r²SCAN predicts that Zr₃Te in No. 82 (300 K) has a median free path (heat carriers) of 39 nm, a median speed (heat carriers) of 2.3 km/s and a median lifetime (heat carriers) of 15 ps.

DD-RSH-CAM gives a Sb(Ge) center in TiGeO₄ in No. 14 (remark: further charges may be stable) a transition level above valence band (+1/0) of 3.37 eV.

PET-MAD-S 1.6 (machine-learned potential) gives CaWO4 in I41/a (+2.25% shear strain between [110] and [001]) a lowest optical phonon at the zone centre (negative if imaginary) of 86.02 cm⁻¹.

PET-OMAD-S (machine-learned potential) predicts that a BaZn₂Sb₂(010) slab in No. 62 (thickness t = 4.5 Å) has a surface energy of 0.48 J/m2.

r2SCAN+rVV10 with HSE06 band edges gives hexagonal AuSn(10-11)/cubic ZnTe(100) (remark: this method failed a lab check: a barrier's change between two metals on one substrate) an electron barrier of 1.47 eV and a hole barrier of 0.567 eV.

r²SCAN predicts that a Sr₃Co(CN)₃(0001) slab in No. 176 (outermost layer Sr3Co(CN)3, subsurface Sr3Co(CN)3, from the bulk band edges) has a surface ionization energy of 2.71 eV.

r²SCAN predicts that MgSbS2I in C2/m has a calculated smallest direct gap of 1.551 eV.

r²SCAN gives interstitial Br diffusion in ordered zinc-blende SiGe (q=+1) (remark: At the highest saddle the closed shell isn't the lowest electronic state; not checked against measurements) a migration barrier (in all three dimensions) of 1.81 eV.

r2SCAN+rVV10 predicts that amorphous Hf-Zr-La-O-N (cation ratio Hf:Zr:La = 82:10:8, N/(N+O) = 0.42) (remark: a learned potential made the glass) has an electronic dielectric constant of 5.79 and a static dielectric constant of 25.4.

r2SCAN shifted to the HSE06 gap gives LiH₃F₄ in No. 167 a refractive index at 589 nm (across c) of 1.37 and a refractive index at 589 nm (along c) of 1.30.

r²SCAN predicts that LaIrAl₂ in No. 166 has a wavelength (dip in reflectance) of 520 nm and a reflectance (dip in reflectance) of 44 %.

r²SCAN gives CaAl₁₂Si₄O₂₇ in No. 147 an electron effective mass of 0.47 m_e.

r2SCAN+rVV10 predicts that UP₂O₆F₂ in No. 164 has a largest spin moment within a sphere of 1.68 μB.

phonons at Γ and the response to a field (r2SCAN) gives BaV2O6 in Pbcn a static permittivity, as AMSET was given it of 21.3 and a polar phonon's effective energy of 54 meV.

HSE06+BSE gives SrPbSO6 in P312 a binding energy of the lowest direct exciton of 0.578 eV.

r²SCAN predicts that BaSrAu2Ga2 in P-3m1 has a volume of 26.8 Å³/atom.

HSE06 predicts that P on O's site in amorphous HfO2 (remark: this method missed its lab check; a learned potential made the glass; only 3 of 6 sites gave a value) has a standard deviation over sites of the vertical level above valence band (charge +1 to 0) of 0.10 eV.

r2SCAN+rVV10 gives hexagonal InGaO₃(0001) with a cubic ZnCr₂O₄(111) overlayer a work of separation of 1.28 J/m², a shortest distance across of 1.76 Å and an interface dipole of 1.20 eV.

r²SCAN predicts that Ag₂ZnSc₂S₅ in No. 8 (remark: doubtful) has an electron effective mass of 2.59 m_e.

Measurements on W (Im-3m) find a volume of 15.85 Å³/atom (298 K, diffraction). r²SCAN predicts that W in No. 191 has a volume of 16.3 Å³/atom.

r2SCAN+rVV10 with HSE06 band edges predicts that Ge vacancy in Ga4GeSb2Te in I-42m (remark: further charges may be stable) has a transition level above valence band (-1/-2) of 0.09 eV and a transition level below conduction band (-1/-2) of 0.83 eV.

PBEsol+DMFT at 600 K with a fixed double counting predicts that NbCo₂Ni in No. 166 has a magnetic ions' share of the states at the poorer edge of the gap by DMFT, taken as 0 if there is no gap or a wide band sets it of 0.00 %.

HSE06 predicts that KCaH3 in Pnma has a calculated band gap of 4.52 eV.

r²SCAN predicts that Sr2Pt7O18 in P-1 has a shear modulus of 69.8 GPa, a Young's modulus of 180 GPa, a Poisson ratio of 0.29, a density of 9.60 g/cm³, a hydrostatic bulk modulus of 138 GPa and a universal anisotropy index of 0.67.